First-principles data

Calculations on triclinic C5H9ClI5N5O [P-1, #2] with r²SCAN+rVV10 yield a V/N of 16.3 Å3/atom. Experimentally, it has a volume of 16.88 Å³/atom (293 K, diffraction).

Calculations on monoclinic intermetallic Y5Mg [C2/m, #12] with r²SCAN yield a 4d orbital population per Y atom (occupied states) of 2.1 and a mean energy of the filled yttrium 4d states measured from the Fermi level of -0.87 eV.

With r²SCAN, we obtain for tetragonal Tl2CuPdCl6 (thallium copper palladium chloride) [I4/mmm, #139] a magnetic moment of 0.06 μB/atom.

With GW (G0W0 from HSE06), we obtain for rhombohedral CrSbF6 [R-3, #148] (cell parameters taken from MoSbF6) a theoretical energy band gap of 6.07 eV.